DFT results

TiCo5 in Cmmm; r²SCAN; C11: 239 GPa; C12: 164 GPa; C13: 194 GPa; C22: 269 GPa; C23: 139 GPa; C33: 246 GPa
Pb0.75Ir0.25O2 in P4_2/mnm, random solid solution; r²SCAN; average magnitude of the local Ir spin moment (atomic spheres): 0.52 μ_B; average magnitude of the local O spin moment (atomic spheres): 0.05 μ_B
BiGaF6 in R-3; r²SCAN; E_above_hull: 40 meV/atom; crystal binding energy relative to isolated atoms: 4.02 eV per atom; crystallographic density Dx: 5.61 g/cm^3; formation enthalpy with spin-orbit coupling: -2.639 eV per atom
TlThCl5 in Immm; HSE; calculated direct band gap: 5.11 eV; calculated Eg^SOC: 4.52 eV; calculated minimum direct band gap with spin-orbit coupling: 4.93 eV
NaTaO3 (sodium tantalum oxide) in R3c; SevenNet-l3i5 (machine-learned potential); E_f: -2.65 eV per atom [measured: NaTaO3 (orthorhombic perovskite, Pnma): formation enthalpy = -1378 kJ/mol (powder, 298 K, oxide melt solution calorimetry with thermochemical cycle)]
a-Hf28.8Sr9.6O50.5N11.1; r²SCAN with HSE06's shift (remark: a learned potential made the glass); calculated optical band gap Eg from the Tauc plot: 3.856 eV; refractive index at 633 nm: 2.109
ZrRuSi2 in R-3m; GGA-PBEsol; C13: 99.82 GPa; C33: 243.0 GPa; C44: 82.32 GPa; orientationally averaged unscreened plasma frequency: 4.263 eV; basal-plane Drude plasma energy ħω_p: 4.484 eV; ħω_p,c: 3.783 eV
LaRu2(100)/strontium telluride (100); r²SCAN+rVV10; shortest interatomic distance across the interface: 2.68 Å; dipole-induced potential shift at the interface: 0.83 eV
GdAgTl in P-6m2; r²SCAN; volume magnetization μ0M: 1.21 T; spin polarization at EF: 44 %
ruthenium dioxide (110)/titanium dioxide (110) (P4_2/mnm); r²SCAN+rVV10 (remark: this method failed a lab check: work of separation); interface separation energy: 2.42 J/m2
Ag2Ga2SeSTe2 in C2; GGA-PBEsol; B0: 40 GPa
YRhSb in Pnma; r²SCAN (remark: metallic, and in good metals electrons carry most of the heat); B/G: 2.63; speed of sound (longitudinal): 4.70 km s⁻¹; shear-wave speed cs: 2.36 km s⁻¹; Debye sound velocity vD: 2.65 km s⁻¹; Debye temperature TD: 285 K; minimum phonon thermal conductivity: 0.68 W m-1 K-1
BaZn2Si2O7 in Cmcm, Al_Si defect; r²SCAN with HSE06 band edges (remark: further charges may be stable); E_ZPL (electron capture, initial charge 0): 3.53 eV; Franck-Condon shift dFC for capture of an electron by a center of charge 0: 1.20 eV; mean energy of the phonons coupled to electron capture by a center of charge 0: 58 meV; lower bound on the Huang–Rhys factor S for electron capture in charge state 0: 20.8; classical electron capture barrier for charge state 0: 1.14 eV; Eem (radiative e⁻ capture, initial charge 0): 2.34 eV
Hf5Si3(10-10)/MgAs4(100); r²SCAN+rVV10 (remark: this method failed a lab check: work of separation); interface separation energy: 2.32 J/m2
Sr2Cr3O8 in P-1; HSE; calculated bandgap energy: 2.13 eV
Au (gold) in R-3m; r²SCAN; E_f: 0.00 eV per atom
Ca2ZnZrS5 in Cmc2_1; r²SCAN; C44: 23.3 GPa; C55: 31.7 GPa; C66: 32.3 GPa
Hg2Ni2O7 in Fd-3m; r²SCAN; maximum local moment m_max: 0.38 μ_B; volume magnetization μ0M: 0.20 T; abs((N_↑ − N_↓)/(N_↑ + N_↓)) at EF: 97 %; energy gain of the FM state over the most stable alternative spin configuration: 15 meV per magnetic atom
InGa2Te3 in C2/m; HSE; calculated bandgap energy: 1.76 eV
MoCoP2 in P6_3/mmc; r²SCAN; λ at the reflectance dip: 520 nm; reflectance at the dip minimum: 43 %
Ti2CN in P4/mmm; r²SCAN; axial thermal expansivity (1/a)(da/dT) at 300 K: 7.0 ×10⁻⁶ K⁻¹; thermal expansion coefficient along the b axis at 300 K: 7.0 ×10⁻⁶ K⁻¹; c-axis CTE at 300 K: 6.6 ×10⁻⁶ K⁻¹ [measured: TiC0.5N0.5 (alloy, Fm-3m): linear thermal expansion coefficient = 8.8 10⁻⁶/K (298 to 1273 K, high-temperature powder XRD)]
Ca2Au3P in Pmm2; r²SCAN; unscreened Drude plasma energy: 4.74 eV; minimum principal-axis bare plasma energy ħω_p,min: 3.91 eV; lowest volume plasmon energy Ep: 11.71 eV; solar energy absorption of an opaque layer: 50 %; visible light transmittance of a 10 nm film: 47 %; spectral extent of optical hyperbolicity: 0.16 eV
DyAgTe2 in P-42_1m, mobile holes (h⁺); r²SCAN + spin-orbit coupling (remark: The undoped crystal's own electrons and holes change the coefficient by 10 μV/K or more up to 10¹⁸ per cm³ at 900 K, and the second set's often at heavier doping and lower temperature too. Those values hang on the gap, and on giving electrons and holes the same relaxation time. r2SCAN usually makes a gap too narrow. In the DFT code and without spin-orbit coupling, HSE06 gives these bands a gap of 1.42 eV); Seebeck coefficient α for a doping density of 1e+18/cm³ at 900 K: 594 μV K⁻¹; Seebeck coefficient α for a doping density of 1e+19/cm³ at 900 K: 425 μV K⁻¹; Seebeck coefficient α for a doping density of 1e+20/cm³ at 900 K: 242 μV K⁻¹; Seebeck coefficient α for a doping density of 1e+21/cm³ at 900 K: 112 μV K⁻¹
MgHg6S7 in R3m; PET-OMAD-S (machine-learned potential); lowest Γ-point phonon frequency excluding acoustic modes (imaginary reported as negative): 15.28 cm^-1